{"formula": "BaGe2", "sg": "P-3m1, no. 164", "xc": "PET-OMAD-S (machine-learned potential)", "bulk modulus [GPa]": 45}
{"formula": "CaMg2Bi2", "sg": "P-3m1, no. 164", "xc": "GGA-PBEsol", "bulk modulus [GPa]": 38, "lab value": "bulk modulus = 37 GPa (synchrotron XRD in a diamond anvil cell)"}
{"formula": "TlAuS", "sg": "Pmma", "xc": "r2SCAN+rVV10", "bulk modulus [GPa]": 33}
{"formula": "CoPtCuAl3", "sg": "P4mm, no. 99", "xc": "PET-OMat-S (machine-learned potential)", "bulk modulus [GPa]": 149}
{"formula": "TaZr2TiN4", "sg": "P4/mmm, no. 123", "xc": "PET-OMat-S (machine-learned potential)", "bulk modulus [GPa]": 267}
{"formula": "NaMgAs", "sg": "F-43m", "xc": "r²SCAN", "bulk modulus [GPa]": 44}
{"formula": "TaNbSi", "sg": "P3m1, no. 156", "xc": "GGA-PBEsol", "bulk modulus [GPa]": 171}
{"formula": "TbNi2Ga", "sg": "Pmma", "xc": "GGA-PBE", "bulk modulus [GPa]": 98}
{"formula": "Sc2AlGaN4", "sg": "P3m1, no. 156", "case": "1 + 1 superlattice", "xc": "GGA-PBEsol", "bulk modulus [GPa]": 161}
{"formula": "MnB2O4", "sg": "Pbcn", "xc": "r2SCAN+U", "bulk modulus [GPa]": 76}
{"formula": "ordered Zn0.5Hg0.5Se", "sg": "P3m1, no. 156", "xc": "PET-OMat-S (machine-learned potential)", "bulk modulus [GPa]": 47}
{"formula": "delafossite CuGaO2", "sg": "R-3m, no. 166", "xc": "BLYP", "bulk modulus [GPa]": 132, "lab value": "bulk modulus = 202 GPa (delafossite, powder)"}